DFT results

## O8 S2 Te1 (space group C2/m)
r2SCAN+rVV10 results
elastic constant (C44): 17.4 GPa
elastic constant (C55): 28.8 GPa
elastic constant (C66): 3.2 GPa
elastic constant (C15): -16.6 GPa
elastic constant (C25): -7.1 GPa
elastic constant (C35): -2.1 GPa

## Cl2 Co1 O2 Sr2 (space group I4/mmm)
r2SCAN+U results
field gradient Vzz (Sr): 1.09 ×10²¹ V/m²
field gradient's asymmetry (Sr): 0.00
quadrupole coupling size (Sr): 8.01 MHz
highest NQR line (Sr): 1.33 MHz
field gradient Vzz (Co): -8.47 ×10²¹ V/m²
field gradient's asymmetry (Co): 0.00

## As1 Sb3 Zn2 (space group P41)
r2SCAN results
volume: 29.0 Å³/atom

## Sb1 Ta2 Ti1 (space group P42/mmc)
r2SCAN results
field gradient Vzz (Ti): 0.34 ×10²¹ V/m²
field gradient's asymmetry (Ti): 0.51
quadrupole coupling size (Ti): 2.01 MHz
highest NQR line (Ti): 0.419 MHz
field gradient Vzz (Ta): -8.37 ×10²¹ V/m²
field gradient's asymmetry (Ta): 0.70

## F1 O1 Y1 (space group P63/mmc)
r2SCAN results
electron effective mass: 0.57 m_e

## antiperovskite La3InC
r2SCAN results
volume: 29.0 Å³/atom

## Se1 V1 (space group P63/mmc), +2% uniaxial strain along [0001]
HSE06 results
remark: not the ground state
lowest optical phonon at the zone centre (negative if imaginary): 153.2 cm⁻¹

## Li2 Mo1 O4(01-12) slab (space group R-3)
r2SCAN results
surface energy: 0.50 J/m2

## Ag3 O4 Sb1 (space group P4122), electrons in the conduction band
HSE06 with spin–orbit coupling results
highest power factor over relaxation time (300 K): 2.5 ×10¹⁰ W/(m K² s)
highest power factor over relaxation time (600 K): 6.9 ×10¹⁰ W/(m K² s)
highest power factor over relaxation time (900 K): 12 ×10¹⁰ W/(m K² s)

## Al1 F6 Na1 Rb2 (space group P-3m1)
PBEsol results
shear modulus (Hill average): 10.47 GPa
Young's modulus (Hill average): 25.59 GPa
elastic constant C11: 33.83 GPa
elastic constant C12: 10.28 GPa
elastic constant C13: -0.85 GPa

## Pt2 Ru3 V4 (space group C2/m)
r2SCAN results
density: 12 g/cm³

## C21H16OS (space group P-1)
r2SCAN+rVV10 shifted to the HSE06 gap results
refractive index at long wavelengths: 1.89
electronic permittivity: 3.57
refractive index at 589 nm: 1.98
birefringence at long wavelengths: 0.542
birefringence at 589 nm: 0.683
Abbe number: 12

## Bi2 S1 Se2 (space group Pnma)
r2SCAN+rVV10 results
elastic constant (C44): 32.3 GPa
elastic constant (C55): 25.2 GPa
elastic constant (C66): 3.6 GPa

## Ge1 Rh1 Zr1 (space group Pnma)
r2SCAN results
formation energy: -1.01 eV/atom

## Nb1 Pt1 (space group Pmma), +1.5% shear strain between [001] and [100]
mBEEF results
density of states within about 0.2 eV of the Fermi level: 0.841 states/eV per atom
mean Fermi velocity: 4.054 10⁵ m/s

## La2 Sb3 Sc1 (space group C2/m)
r2SCAN+rVV10 results
mean Bader charge (La): 1.56 e
mean Bader charge (Sc): 1.61 e
mean Bader charge (Sb): -1.58 e

## Bi1 S1 Sc2 (space group R3m)
r2SCAN results
calculated band gap: 0.00 eV

## YInSe2 (space group R-3m)
r2SCAN+rVV10 shifted to the HSE06 gap results
calculated onset above band gap: 1.01 eV
onset of direct absorption at 10 per μm: 2.76 eV
direct absorption at 589 nm: 0.081 per μm
efficiency of an ideal solar cell 0.5 μm thick by direct absorption: 8.5 %

## Y6AsN2S2 (space group C2/m)
r2SCAN results
interband ε2 (3 eV): 5.1
interband ε2 (5 eV): 6.5

## Ga1 Ni1 O4 Zn1 (space group C2/c)
r2SCAN+U and HSE06 results
highest polar longitudinal frequency: 688 cm-1

## NaNdGa4S8 (space group Fddd)
r2SCAN shifted to the HSE06 gap results
remark: 4f levels left out
onset of direct absorption at 1 per μm: 3.73 eV
calculated onset above band gap: 0.61 eV
onset of direct absorption at 10 per μm: 4.37 eV
direct absorption at 589 nm: 0.00 per μm
efficiency of an ideal solar cell 0.5 μm thick by direct absorption: 0.5 %

## La2 O7 Zr2 (space group C2/m), -3% biaxial strain in the (001) plane
HSE06 results
volume: 17.8 Å³/atom
observed: unstrained La2 O7 Zr2 (Fd-3m): volume 14.26 Å³/atom (diffraction)

## Ge2 Sc3 Zn4 (space group P-62m)
r2SCAN results
mean interband ε2 from 800 to 2500 nm: 23

## Cd1 Ga1 Sb1 Se1 (space group R3m), magnesium at the gallium position
r2SCAN+rVV10 with HSE06 band edges results
transition level above valence band (0/-1): 0.03 eV
transition level below conduction band (0/-1): 0.94 eV

## Co2PdNb4Se12 (space group C2/m)
r2SCAN with spin–orbit coupling results
remark: The undoped crystal's own electrons and holes change the coefficient by 10 μV/K or more up to 10²⁰ per cm³ at 300 K, up to 10²¹ at 600 K and up to 10²¹ at 900 K, and the second set's often at heavier doping and lower temperature too. Those values, of which some even have their sign reversed, hang on the overlap, and on giving electrons and holes the same relaxation time. r2SCAN can close a real gap
undoped conductivity over relaxation time (best conducting, 600 K): 59 ×10¹⁸ per Ω m s
undoped conductivity over relaxation time (best conducting, 900 K): 65 ×10¹⁸ per Ω m s
undoped conductivity over relaxation time (second, 300 K): 1.9 ×10¹⁸ per Ω m s
undoped conductivity over relaxation time (second, 600 K): 1.9 ×10¹⁸ per Ω m s
undoped conductivity over relaxation time (second, 900 K): 2.0 ×10¹⁸ per Ω m s

## Pt2 Ru1 Sc3 (space group P4/mmm)
r2SCAN results
interband ε2 (0.5 eV): 57
interband ε2 (0.75 eV): 50
interband ε2 (1 eV): 40
interband ε2 (1.25 eV): 31
interband ε2 (1.5 eV): 20
interband ε2 (2 eV): 11

## Cu1 La1 Mn1 Si2 (space group I-4m2)
r2SCAN results
absorption of a small sphere in water (400 to 700 nm): 14 μm²/μm³
absorption of a small sphere in water (700 to 1350 nm): 5.3 μm²/μm³

## La2Pt3ZnGe4 (space group P-4m2)
r2SCAN results
unscreened plasma energy of free electrons: 4.59 eV
least unscreened plasma energy over polarisations: 2.95 eV
lowest plasmon: 14.82 eV
sunlight absorbed by an opaque piece: 44 %
daylight through a 10 nm film: 30 %
width of hyperbolic range: 0.00 eV

## Nb6InGa (space group Pm-3)
r2SCAN results
volume: 17.9 Å³/atom

## Ir1 W1(010) slab (space group Pnma)
r2SCAN results
work function: 5.04 eV

## Ba2 Cu1 O6 Os1 (space group I4/mmm)
r2SCAN results
states at Fermi level with spin-orbit coupling: 0.51 per eV per atom

## In2 Ir3 Mg1 (space group P4/mmm)
r2SCAN results
resistivity times mean free path along worst axis: 20.4 ×10⁻¹⁶ Ω m²